Computed values

At the EAM (force field) level, TiTaMo2 (space group F-43m, #216) shows a lowest q = 0 optical phonon frequency ν_opt (minus sign if imaginary) of 172.6 cm-1. According to DFT (r2SCAN), Y2Sc2Te3Se2S2 (space group P2/m, #10) has a volume per atom of 29.6 A^3/atom. At the r²SCAN+rVV10 level, K2Cu2USe4 (space group C2/m, #12) shows a hole eff. mass (b direction) of 0.53 m_0 and a hole effective mass along [001] of 49 m_0. At the r²SCAN + spin-orbit coupling level, holes in KH3PO3F (space group P21/c) (remark: The holes are so heavy that they may hop rather than move in bands, which the calculation assumes) shows a Seebeck coefficient at 600 K and a carrier concentration of 1e+18 cm⁻³ of 771 μV/K, a Seebeck coefficient at 600 K and a carrier concentration of 1e+19 cm⁻³ of 573 μV/K, a Seebeck coefficient at 600 K and a carrier concentration of 1e+20 cm⁻³ of 374 μV/K and a Seebeck coefficient at 600 K and a carrier concentration of 1e+21 cm⁻³ of 168 μV/K. According to r²SCAN+rVV10 with dielectric-dependent hybrid r²SCAN band edges, InGaP2 (100) [zincblende (110)] on Si3Ge (112) [diamond structure (110)], fit 2 (remark: not checked against measurements) has a valence band step from Si3Ge to InGaP2 of -0.52 eV and a conduction band step from Si3Ge to InGaP2 of 0.57 eV. According to DFT (r2SCAN), Mn5Co (space group Cmmm, #65) has an rms atomic displacement of manganese per Cartesian direction at 298 K of 0.084 angstrom and an rms atomic displacement of cobalt per Cartesian direction at 298 K of 0.078 angstrom. According to DFT (r2SCAN), BaZr3N4 (space group P6_3/mmc, #194) has a Ba 5p orbital occupancy per atom of 5.9, a Ba 5p-band center vs. EF (occupied states) of -13.85 eV, a Zr 4d orbital occupancy per atom of 2.3, a Zr 4d-band center vs. EF (occupied states) of -4.23 eV, a N 2p orbital occupancy per atom of 4.2 and a N 2p-band center vs. EF (occupied states) of -4.32 eV. According to DFT (r2SCAN), CaY2Ag6 (space group P6/mmm, #191) has a Re(ε) at 633 nm of -12 and an imaginary part of the dielectric constant at a wavelength of 633 nm of 10. At the r²SCAN+U level, the (001) Fe2(SeO4)3 surface (space group P2_1/c, #14) (outermost layer O, subsurface O and 2 O) shows a γ_surf of 0.39 J m⁻². According to DFT (r2SCAN), L12 VPd3 has a ρ_calc of 10.52 g/cc, a formation energy with respect to competing phases of 8 meV atom⁻¹ and an atomization energy per atom of 4.51 eV atom⁻¹. At the SevenNet-0 (machine-learned potential) level, BaCa3Au2O4Cl2 (space group Pm, #6) shows a shear sound speed (polycrystalline) of 1.942 km/s and a ΘD (elastic) of 233.9 K. At the r²SCAN with HSE06 band edges level, Se vacancy in CaMgSe2 (space group R-3m) (remark: further charges may be stable) shows a (+2/+1) thermodynamic transition level above the valence band edge of 1.69 eV, a (+2/+1) thermodynamic transition level below the conduction band edge of 1.67 eV, a (+1/0) thermodynamic transition level above the valence band edge of 2.38 eV and a donor ionization energy (+1/0) of 0.98 eV. According to DFT (r2SCAN), K3InF6 (space group P2_1/c, #14) has a volume per atom of 17.6 A^3/atom. In the lab, K3InF6 (Fd-3) shows a volume of 17.36 Å³/atom (diffraction). At the vdW-DF-C09 level, Au2NiSn (space group P4/nmm, #129) shows a ΔHf of -0.05 eV atom⁻¹. According to r²SCAN+rVV10, MgAuIn (space group P-62m, #189) has a density of states within about 0.4 eV of the Fermi energy of 0.296 states/eV per atom. According to DFT (r2SCAN), Pt5Cu2Au (space group Pbam, #55) has a Pt 5d orbital occupancy per atom of 9.0, a Pt 5d-band center vs. EF (occupied states) of -3.23 eV, a Cu 3d orbital occupancy per atom of 9.8, a Cu 3d-band center vs. EF (occupied states) of -2.28 eV, an Au 5d orbital occupancy per atom of 9.6 and an Au 5d-band center vs. EF (occupied states) of -4.72 eV.